[a hybrid's calculation of manganese's light (HSE06 ΔSCF on r2SCAN+U's structure, scaled to measurement)] rhombohedral Ca4ZnO5 in R-3m: luminescence energy of divalent manganese = 1.687 eV
[a hybrid's calculation of manganese's light (HSE06 ΔSCF on r2SCAN+U's structure, scaled to measurement)] monoclinic Mg5Cd3Hf4O16 in Pm: luminescence energy of divalent manganese = 2.06 eV
[a hybrid's calculation of manganese's light (HSE06 ΔSCF on r2SCAN+U's structure, scaled to measurement)] ZnHfN2 in P3m1: luminescence energy of divalent manganese = 1.841 eV
[a hybrid's calculation of manganese's light (HSE06 ΔSCF on r2SCAN+U's structure, scaled to measurement)] tetragonal Li2MgF4 in P4122, ion: Mn2+: luminescence energy of divalent manganese = 1.99 eV
[a hybrid's calculation of manganese's light (HSE06 ΔSCF on r2SCAN+U's structure, scaled to measurement)] orthorhombic CaCd(AsO4)(OH) in Pnnm: luminescence energy of divalent manganese = 1.8 eV
[a hybrid's calculation of manganese's light (HSE06 ΔSCF on r2SCAN+U's structure, scaled to measurement)] tetragonal inverse spinel Zn2GeO4: luminescence energy of divalent manganese = 2.36 eV
[a hybrid's calculation of manganese's light (HSE06 ΔSCF on r2SCAN+U's structure, scaled to measurement)] anhydrite (CaSO4) in Cmcm: luminescence energy of divalent manganese = 2.56 eV
[a hybrid's calculation of manganese's light (HSE06 ΔSCF on r2SCAN+U's structure, scaled to measurement)] rhombohedral MgAl2Se2S2 in R-3m: luminescence energy of divalent manganese = 1.475 eV